HfW2 (Fd-3m, 24 atoms per cell, diffraction) | measured | unit-cell volume 437.4 Å³
SrSbAu (P63/mmc, 6 atoms per cell, diffraction) | measured | unit-cell volume 164.4 Å³
BiI3 (rhombohedral layered, R-3, hexagonal axes, 24 atoms per cell, 300 K, hexagonal setting, synchrotron powder XRD) | measured | unit-cell volume 1017 Å³
TiO2 (I41/amd, Z = 4, 298 K, diffraction) | measured | unit-cell volume 136.3 Å³
Li2ZnSn (Fm-3m, 16 atoms per cell, diffraction) | measured | unit-cell volume 294.1 Å³
GeN3F7 (P4/mbm, Z = 2, 303 K, diffraction) | measured | unit-cell volume 401 Å³
KYS2 (R-3m, hexagonal axes, 12 atoms per cell, 293 K, diffraction) | measured | unit-cell volume 306.5 Å³
CsHgBr3 (E2_1 (perovskite type), Pm-3m, Z = 1) | measured | unit-cell volume 193.1 Å³
Ta2Ni (I4/mcm, 12 atoms per cell, diffraction) | measured | unit-cell volume 186.6 Å³
Ba8U3Hg3S18 (P-6, 96 atoms per cell, 273 K, diffraction) | measured | unit-cell volume 2702 Å³
Ga6Gd (Ga6Pu type, P4/nbm, 14 atoms per cell) | measured | unit-cell volume 268.7 Å³
NaBeAs (Ni2In type, P63/mmc, Z = 2, X-ray diffraction) | measured | unit-cell volume 113.1 Å³
PuIr2 (MgCu2 type, Fd-3m, 24 atoms per cell) | measured | unit-cell volume 423.9 Å³
Mn (α, cI58, I-43m, 58 atoms per cell, 298 K) | measured | unit-cell volume 710.2 Å³
CaFeClO2 (C2/m, 20 atoms per cell, diffraction) | measured | unit-cell volume 324.2 Å³
SmVO4 (I41/amd, Z = 4, powder XRD) | measured | unit-cell volume 336.8 Å³
ReO3 (simple cubic, Pm-3m, Z = 1) | measured | unit-cell volume 52.06 Å³
Al10V (cubic, Fd-3m, 176 atoms per cell) | measured | unit-cell volume 3044 Å³
Ag (Fm-3m, 4 atoms per cell) | measured | unit-cell volume 67.92 Å³
U2Ni2Sn (Mo2FeB2 type, P4/mbm, 10 atoms per cell, powder, X-ray diffraction) | measured | unit-cell volume 190.7 Å³
LaFe4Cu3O12 (Im-3, 40 atoms per cell, 100 K, diffraction) | measured | unit-cell volume 408.5 Å³
HfCo2Sn (Fm-3m, Z = 4, polycrystal, powder XRD) | measured | unit-cell volume 240.1 Å³
AlH3 (Pnnm, 24 atoms per cell, 293 K, diffraction) | measured | unit-cell volume 228.6 Å³
SiC (2H wurtzite, P63mc, 4 atoms per cell, single crystal, X-ray diffraction) | measured | unit-cell volume 41.49 Å³